When tetragonal Ca2Rh4Sn3Ge in P-4m2 is calculated with DFT-r2SCAN, the Rh 4d PDOS per atom integrated over occupied states is 8.6, the occupied Rh 4d band centre relative to E_F is -2.50 eV, the Sn 5s PDOS per atom integrated over occupied states is 1.4, the occupied Sn 5s band centre relative to E_F is -7.95 eV, the Sn 5p PDOS per atom integrated over occupied states is 2.8 and the occupied Sn 5p band centre relative to E_F is -3.20 eV.
We ran DFT-r2SCAN on trigonal Co3Ni2CuTe2 in P3m1 and found that its mass density is 7.45 g/cm3, its E_compound − E_competing phases is 117 meV per atom, its atomization energy per atom is 3.98 eV/atom and its electronic density of states at the Fermi level N(E_F) is 0.71 per eV per atom.
We ran DFT-PBEsol on tetragonal Ga2CS in I-42d (remark: doubtful: two programs disagree under PBEsol) and found that its atomic volume is 15.6 A^3/atom.
When monoclinic HoFeGe2 in P2_1/m is calculated with DFT-r2SCAN, the stiffness coefficient c11 is 163 GPa, the stiffness coefficient c12 is 65.9 GPa, the stiffness coefficient c13 is 62.2 GPa, the stiffness coefficient c22 is 152 GPa, the stiffness coefficient c23 is 69.7 GPa and the stiffness coefficient c33 is 159 GPa.
We ran r2SCAN+rVV10 with HSE06 band edges on N on Te's site in AgCuZnSiTe4 in I-4 (in the growth that favours it most) and found that its E_form (E_F at midgap) is 3.13 eV.
We ran DFT-r2SCAN on monoclinic Na2SrNpO4 in P2/m and found that its neptunium site moment is 2.56 Bohr magnetons.
We ran r2SCAN+rVV10 shifted to the HSE06 gap on monoclinic BiAs3S6 in P2_1/m and found that its static refractive index n(0) is 3.50, its electronic dielectric constant is 12.3, its refractive index at 589 nm is 4.48, its long-wavelength Δn is 0.603, its 589 nm birefringence is 1.547 and its direct absorption edge (α = 1 μm⁻¹) is 1.69 eV.
When rhombohedral La2SeS in R-3m is calculated with r2SCAN+rVV10, the atomic volume is 26.7 A^3/atom.
We ran r2SCAN+U on Li6CuB4O10 in P1 and found that its formation enthalpy is -2.37 eV/atom.
When α-VO(TeO3) in P2_1/c is calculated with r2SCAN+U, the energy above the ground-state hull is 0.0 meV per atom, the mass density is 5.23 g/cm3 and the formation energy with SOC is -1.829 eV/atom.
When monoclinic Ti3Sn5S12 in Pm is calculated with evGW0, the calculated energy band gap is 1.25 eV.
We ran DFT-r2SCAN on the β-Sn(110) surface (terminated by a half-occupied layer of Sn, with Sn beneath) and found that its mean tensile surface stress (τ_11 + τ_22)/2 is 0.5 N/m.
When tetragonal NiPd4Zn5 in P4/mmm is calculated with DFT-r2SCAN, the calculated energy band gap is 0.00 eV.
We ran DFT-HSE06 on N on S's site in Nd2Ti2O5S2 in I4/mmm (remark: further charges may be stable; 4f levels left out) and found that its (-/0) thermodynamic transition level above the valence band edge is 0.17 eV and its (-/0) thermodynamic transition level below the conduction band edge is 1.85 eV.
We ran DFT-r2SCAN on the cubic Pb2ScSbO6(100) surface in Pa-3 and found that its surface energy is 0.89 J m⁻².
We ran r2SCAN+rVV10 on Y-terminated YB2 (0001) with an Au (111) overlayer (remark: this method failed its lab check) and found that its ideal work of separation is 3.34 J m⁻², its work of adhesion (capped at twice the metal surface energy) is 2.45 J m⁻² and its contact angle θ is 0 deg.
Experiment gives unstrained Ta2O5 (Pmmm) a volume of 12.73 Å³/atom (diffraction). When Ta2O5 in C2/m (+0.8% uniaxial strain along [001]) is calculated with DFT-r2SCAN (remark: doubtful: it relaxed to a cell whose proportions differ from the given one's by over 8%), the atomic volume is 17.6 A^3/atom.
When monoclinic Mn2VS6 in C2/m (calculated at 300 K) is calculated with r2SCAN+rVV10, the upper cut-off frequency enclosing 50% of the integrated spectral thermal conductivity κ(ω) for 100 nm grains is 62 cm^-1 and the upper cut-off frequency enclosing 90% of the integrated spectral thermal conductivity κ(ω) for 100 nm grains is 169 cm^-1.
When rhombohedral Cs2FeSe2O6 in R-3m is calculated with OFR2, the magnetic moment is 0.36 Bohr magnetons per atom.
When monoclinic Na2YSbSe4 in P2/m is calculated with r2SCAN+rVV10 shifted to the HSE06 gap, the refractive index at 589 nm approximately along c* is 3.00, the b-axis refractive index at 589 nm is 3.49 and the n (λ = 589 nm, E at 7° to a) is 3.54.
We ran TASK on trigonal Sr2SF2 in P-3m1 and found that its average electron effective mass is 0.73 m0.
We ran r2SCAN with HSE06 band edges on Cr_Sn in monoclinic Sn(SO3)2 in P2_1/c (remark: further charges may be stable) and found that its 300 K emission peak width (FWHM) for capture of a CBM electron by the 0 charge state is 0.63 eV.
When orthorhombic Fe2RhPt3 in Cmmm is calculated with DFT-r2SCAN (remark: metallic, and in good metals electrons carry most of the heat), the Pugh's ductility index (B/G) is 2.54, the speed of longitudinal sound waves is 4.73 km/s, the v_t is 2.40 km/s, the average sound velocity is 2.69 km/s, the Debye temperature θ_D is 331 K and the κ_L,min is 0.90 W m-1 K-1.
We ran r2SCAN+rVV10 on monoclinic CaSb2F8 in C2/m and found that its formation enthalpy is -2.97 eV/atom.
We ran DFT-r2SCAN on a dilute Cu dopant in rhombohedral Ti2CN in R-3m and found that its Cu solute misfit volume ΔV is 9.7 Å3 and its change in heat of solution ΔH_sol on going from the elemental reference to saturation is 0.00 eV.
We ran DFT-HSE06 on monoclinic AgTaWMo in Pm and found that its density of states within about 0.2 eV of the Fermi energy is 0.652 states/eV per atom and its mean carrier speed at the Fermi energy is 3.990 10⁵ m/s.
We ran DFT-r2SCAN on orthorhombic Sr3VO6 in Cmc2_1 (remark: without LO-TO splitting) and found that its highest phonon wavenumber at q = 0 (without LO–TO splitting) is 850 cm^-1.
When PuPdAl in Imma is calculated with DFT-r2SCAN, the maximum local magnetic moment is 5.03 Bohr magnetons, the μ_0M_s is 0.00 T, the abs(P(E_F)) is 0.00 % and the min(E_non-FM) − E_FM is -17 meV per magnetic atom.
We ran HSE06 with spin–orbit coupling on mobile holes (h⁺) in orthorhombic BaHgS2 in Pmc2_1 and found that its maximum PF/τ at room temperature with a Seebeck coefficient of at least 100 μV/K in magnitude is 5.2 ×10¹⁰ W/(m K² s).
When amorphous TixSi1−xO2 (x = 0.7) on top of ML WS2 is calculated with dielectric-dependent PBE0 (remark: a learned potential made the glass; this method failed its lab check), the calculated insulator band gap is 5.901 eV.
We ran DFT-r2SCAN on hexagonal KRh6B4 in P6/mmm and found that its atomic volume is 14.1 A^3/atom.
We ran r2SCAN+rVV10 on C4H4N2NiO10V4 in Cmcm and found that its mass density is 3.04 g/cm3.